First-principles data

Crystal & Space group & Case & Method & Remark & Result & experiment \\
\hline
PdGa & Pnma & - & r2SCAN meta-GGA & - & formation energy per atom -0.56 eV atom⁻¹ & PdGa (P213): formation enthalpy -143 kJ/mol (by high-temperature direct synthesis calorimetry) \\
α-CuGaO$_{2}$ & - & - & vdW-DF2 & without LO-TO splitting & highest-frequency Γ mode without LO–TO splitting 639 1/cm & highest zone-centre phonon 729 cm⁻¹ (rhombohedral delafossite, Raman spectroscopy) \\
K5O2Cl2 & C2/m & - & r2SCAN+rVV10 & - & K–O nearest-neighbor distance 2.57 Å; K–Cl nearest-neighbor distance 3.05 Å & - \\
Mn$_{3}$TaO$_{8}$ & Immm & - & HSE06 hybrid DFT & - & computed VBM–CBM gap 1.35 eV & - \\
inverse Heusler Fe$_{2}$CoGa & - & (110)-oriented surface & r2SCAN meta-GGA & - & surface energy per unit area 1.95 J/m^2 & - \\
La$_{2}$CoGaO$_{6}$ & R$\bar{3}$ & - & r2SCAN+U & - & frequency of the most intense IR-active phonon 411 1/cm; I$_{IR}$ of the strongest band 1871 km/mol; total IR intensity 8803 km/mol; highest longitudinal-optic (LO) polar mode frequency 686 1/cm & - \\
SrAg3Ga & I4mm & - & MACE-MPA-0 (machine-learned potential) & doubtful: it relaxed to a cell whose proportions differ from the given one's by over 8% & C$_{44}$ 14.47 GPa; Hill-averaged Poisson ratio 0.391; longitudinal sound velocity v$_{l}$ (polycrystalline) 2.959 km s⁻¹; transverse elastic wave velocity in the polycrystal 1.251 km s⁻¹; elastic-constant Debye temperature T$_{D}$ 146.9 K & - \\
Sr$_{4}$Ca$_{5}$ & I4/mmm & - & r2SCAN meta-GGA & - & magnetic moment 0.15 μB/atom & - \\